Computed values

- Ca2P2F13Cl (P-1): r²SCAN ρ 2.96 g/cc, formation energy with respect to competing phases 5 meV atom⁻¹, cohesive energy per atom 4.48 eV atom⁻¹
- B2AsSb (R3m): PBEsol cell length a 3.540 angstrom, c-axis length 17.37 angstrom, ρ 5.768 g/cc, mean nearest-neighbour (NN) spacing 2.113 angstrom, shortest bond length from B to its first coordination sphere 2.052 angstrom, first-shell B bond distance (max.) 2.270 angstrom
- AlCaTeBr3 (P3m1), temperature: 300, carriers: holes, doping: 19: phonons at Γ and the response to a field (r2SCAN+D3) static relative permittivity supplied to AMSET 6.2, effective polar optical phonon energy 25 meV
- Nb2Te3 (C2/m): r2SCAN+rVV10 ρ 7.62 g/cc, formation energy with respect to competing phases 19 meV atom⁻¹, cohesive energy per atom 4.75 eV atom⁻¹, density of states at the Fermi level 0.41 per eV per atom
- Mo3RuN4 (P-6m2): PBEsol theoretical electronic band gap 0.00 eV
- InB3N4 (P-43m): PBEsol compression modulus 278 GPa
- Pu3Si (Pm-3m): r²SCAN theoretical electronic band gap 0.00 eV
- rock-salt TiC (Fm-3m): LDA theoretical electronic band gap 0.00 eV
- PtNa2P (Cmcm): r²SCAN ρ 5.62 g/cc, cohesive energy per atom 3.41 eV atom⁻¹, density of states at the Fermi level 0.60 per eV per atom
- Sn4Pt3U3 (I-43d): PBE ρ 12.74 g/cc, formation energy with respect to competing phases 20 meV atom⁻¹, cohesive energy per atom 5.28 eV atom⁻¹, density of states at the Fermi level 1.65 per eV per atom
- K2Ge2Si2O7 (P-3m1): r2SCAN+rVV10 volume per atom 14.5 Å^3/atom
- beta-strontium carbodiimide, (0001) biaxial strain, ε = -0.8%: LDA electron band mass 0.55 m₀
- zinc silicon nitride (ZnSiN2) (R3m): vdW-DF ΔH_f -0.63 eV atom⁻¹
- Mg4Sr2Si3 (P-62m): r²SCAN magnetic moment 0.00 μ_B/atom
- TaTiO4(100) surface (I-4m2), 7.9 Å thick: PBE electronic DOS in a window of about ±0.2 eV centered on the Fermi energy 0.423 states/eV per atom, spin polarization P close to the Fermi level 39.98 %, maximum site-projected spin moment 0.512 μB
- PdPt3Ge2Si2 (Pm): LDA (VWN) electronic DOS in a window of about ±0.4 eV centered on the Fermi energy 0.271 states/eV per atom
- CsCl-type HgLu: SCAN volume per atom 22.9 Å^3/atom; vs lab value: volume = 23.46 Å³/atom (diffraction)
- Ir2BeAl (Fm-3m): r²SCAN ρ 14.30 g/cc, formation energy with respect to competing phases 23 meV atom⁻¹, cohesive energy per atom 6.24 eV atom⁻¹, density of states at the Fermi level 0.21 per eV per atom
- AuAlGa (F-43m), 1 + 1 superlattice: PBEsol electronic DOS in a window of about ±0.4 eV centered on the Fermi energy 0.291 states/eV per atom, Hill shear modulus 28.47 GPa, Hill-averaged Young's modulus 78.31 GPa, Γ-point frequency of the computational cell's topmost phonon branch 231.8 cm^-1, Drude plasma energy ħω_p averaged over directions 7.834 eV, mean ρ_0 × λ over crystal directions 10.05 10⁻¹⁶ Ω m²
- TlAuO (Cmmm): rev-vdW-DF2 theoretical monolayer E_g,dir − E_g 0.22 eV, IP of the freestanding monolayer 4.62 eV, vacuum potential step across an isolated monolayer 0.00 eV, theoretical bandgap difference ΔE_g (isolated layer minus bulk crystal) 1.03 eV, total magnetic moment per area of an isolated single layer 0 μB per nm²
- La4C (P-31m): r²SCAN ρ 5.79 g/cc, cohesive energy per atom 4.73 eV atom⁻¹
- LiKPo (P4/nmm): HSE06 theoretical electronic band gap 2.32 eV
- vacancy-ordered double perovskite cesium hexachlorotungstate(IV): PBEsol lowest Γ-point phonon frequency excluding acoustic modes (imaginary reported as negative) 50.36 cm^-1
- CsOH (R3m): HSE06 theoretical direct band gap 4.97 eV
- zinc-blende BeS (F-43m): PBE theoretical smallest valence-to-conduction band gap at the same k-point 5.587 eV
- barium manganese arsenide (BaMn2As2) (I4/mmm), transition: Néel: PBE linear response, Monte Carlo Néel temperature from linear-response theory 441 K; vs lab value: Néel temperature = 625 K (by neutron diffraction, on a powder)
- NbBO4 (I41/amd): PET-MAD thermal pressure coefficient at room temperature from a machine-learning potential 3.06 MPa/K
- Rh9Ba2B6 (P6/mmm): PBE volume per atom 14.5 Å^3/atom
- zircon-type LuVO4 (I41/amd): PBEsol Hill shear modulus 54.86 GPa, Hill-averaged Young's modulus 146.4 GPa, elastic stiffness coefficient c11 268.5 GPa, elastic stiffness coefficient c12 56.18 GPa, elastic stiffness coefficient c13 92.97 GPa
- Al2Pt4Y (P42/mnm): PBE volume per atom 17.3 Å^3/atom
- SnCd6AlZr10 (P-31m): AM05 electronic DOS in a window of about ±0.4 eV centered on the Fermi energy 1.142 states/eV per atom
- MgLiSCl (Pmc21): r²SCAN ρ 1.88 g/cc, formation energy with respect to competing phases 39 meV atom⁻¹, cohesive energy per atom 3.72 eV atom⁻¹